Computed values

LiLaN2 in Amm2 was studied in r2SCAN, where its mass density equals 5.58 g cm⁻³, its E_coh per atom equals 4.50 eV/atom and its electronic density of states at the Fermi level N(EF) equals 0.23 per eV per atom. tetragonal PtS in P4_2/mmc, tetragonal ((001) in-plane biaxial strain of -3%) was studied in AM05, where its ΔE vs. the undeformed cell equals 16.29 meV per atom and its mean biaxial stress (tension positive) equals -4.731 GPa. Within PBEsol, PbAs3 in R-3m is found to have a coherence length ξ of the defect-free superconductor of 4837 nm, a λ × mean-squared phonon energy of 74 meV², a λL (clean limit) of 59 nm and a logarithmically averaged phonon energy ħω_log of 9.8 meV. tetragonal NbV2O6 in P4_2/mnm, tetragonal was studied in r2SCAN, where its mass density equals 5.10 g cm⁻³, its E_coh per atom equals 6.40 eV/atom and its electronic density of states at the Fermi level N(EF) equals 0.30 per eV per atom. fluorite-type CoSi2 (at a pressure of 20 GPa) was studied in LDA (VWN), where its calculated VBM–CBM gap equals 0.00 eV. cubic CaF2 in Fm-3m, cubic (ion: F, by: vacancy) was studied in the learned potential PET-MAD (on structures that it relaxed and DFT didn't), where its vacancy-mediated F migration barrier (MLIP) equals 0.28 eV and its Em(V_F) for 3D percolation (MLIP) equals 0.28 eV. tetragonal PdHgPb4 in I422, tetragonal was studied in revPBE, where its DOS near EF (about ±0.2 eV) equals 0.416 states/eV per atom. Li2ZnTiO4 in Pc was studied in r2SCAN, where its mass density equals 3.57 g cm⁻³ and its E_coh per atom equals 5.12 eV/atom. Within r2SCAN, Zn5Te4I2 in P-4m2 is found to have an electron effective mass of 0.17 m_e. cubic LiAuZn2 in Fm-3m, cubic was studied in r2SCAN, where its heat of formation equals -0.38 eV/atom. Within PBEsol, hexagonal Hf4AsSe3 in P-6m2, hexagonal is found to have a magnetic moment per atom of 0.00 μB per atom. Measurements on Fe3NiN (Pm-3m) find a saturation moment per atom of 1.43 μB (powder). Fe3NiN in Pm-3m was studied in r2SCAN, where its maximum local magnetic moment equals 2.57 μB, its spontaneous magnetization equals 1.94 T, its abs(P(EF)) equals 72 % and its energy advantage of parallel spin alignment over the best alternative arrangement equals 102 meV per magnetic atom. Within r2SCAN, calcite-type InBO3 is found to have a G of 77 GPa and an elastic modulus of 201 GPa. Within r2SCAN, α′-Ag3In ((001) in-plane biaxial strain of -1.5%) (remark: doubtful: the k-mesh, or the interpolation on it, may be too coarse) is found to have a minimum optical phonon frequency ω_min at the Γ point (imaginary modes negative) of 83.02 cm-1. Within r2SCAN, triclinic MgF2·5H2O in P-1, triclinic is found to have an electronic part of the relative permittivity at the r²SCAN level of 2.02. Within r2SCAN, hexagonal ZrTiAs2 in P6_3mc, hexagonal is found to have a heat of formation of -1.19 eV/atom. Within HSE06, 2H-LiNbSe2 in P63/mmc is found to have a calculated min. direct gap of 1.72 eV. Within r2SCAN+rVV10, cubic Cs2HgI4 in Fd-3m, cubic is found to have a mass density of 4.31 g cm⁻³, an E_hull (compound itself excluded from the hull) of 114 meV per atom and an E_coh per atom of 2.24 eV/atom. Within PBEsol, tetragonal LiCdPS4 in I-4, tetragonal (with the lattice vectors of LiZnPS4) is found to have a calculated Eg^dir of 2.950 eV. monoclinic Ag2PbO2 in C2/c, monoclinic was studied in r2SCAN, where its mass density equals 8.53 g cm⁻³, its E_hull (compound itself excluded from the hull) equals -15 meV per atom and its E_coh per atom equals 3.47 eV/atom. Cu2CdI4 in I-42m was studied in r2SCAN+rVV10, where its heat of formation equals -0.39 eV/atom. Within r2SCAN, rhombohedral NbTaVC2 in R3m, rhombohedral is found to have a ρλ product along [001] of 11.00 10⁻¹⁶ Ω m². Within r2SCAN, (Cu, Cl)-codoped ZnTe (10^20.6 and 10^16 cm⁻³, respectively) grown at 1000 °C and an anion share of 1 is found to have a log₁₀(p/cm⁻³) of 20.59, an acceptor ionisation energy of 0.0873 eV, a log10 of the solubility limit in cm⁻³ of 20.68 and a chemical-potential supersaturation of -0.0470 eV. Within r2SCAN, cubic Mg3CdS4 in P-43m, cubic is found to have a bulk modulus B0 of 60 GPa. Within r2SCAN, hexagonal La3TaSb5 in P6_3/mcm, hexagonal is found to have a mass density of 7.94 g cm⁻³, an E_hull (compound itself excluded from the hull) of 53 meV per atom, an E_coh per atom of 4.64 eV/atom and an electronic density of states at the Fermi level N(EF) of 0.27 per eV per atom. When BaF2 (Fm-3m) is measured, the thermal conductivity is 12 W/(m K). Within PBEsol, cubic BaF2 is found to have a minimum optical phonon frequency ω_min at the Γ point (imaginary modes negative) of 183.7 cm-1, a direction-averaged lattice contribution to the thermal conductivity at 300 K of 6.729 W/m-K and a direction-averaged lattice contribution to the thermal conductivity at 300 K with every element isotopically pure of 6.745 W/m-K. tetragonal K2TlInTe4 in I-42m, tetragonal was studied in PBEsol, where its magnetic moment per atom equals 0.00 μB per atom. orthorhombic LiV2S4 in Pnnm, orthorhombic was studied in r2SCAN, where its mass density equals 3.38 g cm⁻³, its E_hull (compound itself excluded from the hull) equals 16 meV per atom, its E_coh per atom equals 4.47 eV/atom and its electronic density of states at the Fermi level N(EF) equals 0.33 per eV per atom. rhombohedral La2Co3Zn14 in R-3m, rhombohedral was studied in r2SCAN, where its mass density equals 7.64 g cm⁻³, its E_hull (compound itself excluded from the hull) equals 36 meV per atom, its E_coh per atom equals 2.48 eV/atom and its electronic density of states at the Fermi level N(EF) equals 0.43 per eV per atom. Within PBEsol, rhombohedral Hf2Mo3N5 in R-3m, rhombohedral (remark: doubtful) is found to have a DOS near EF (about ±0.2 eV) of 0.564 states/eV per atom. Within PET-OMAD-S (machine-learned potential), cubic Mg3NF3 in Pm-3m, cubic ((111) in-plane biaxial strain of -1.2%) is found to have a minimum optical phonon frequency ω_min at the Γ point (imaginary modes negative) of 185.9 cm-1, a direction-averaged lattice contribution to the thermal conductivity at 300 K of 18.89 W/m-K, a lattice thermal conductivity perpendicular to the c axis at 300 K of 18.53 W/m-K, a c-axis component of the lattice thermal conductivity tensor at 300 K of 19.60 W/m-K and a direction-averaged lattice contribution to the thermal conductivity at 300 K with every element isotopically pure of 19.46 W/m-K. Within r2SCAN, tetragonal NaPdH in P4/mmm, tetragonal is found to have an atomic volume of 12.4 Å^3/atom.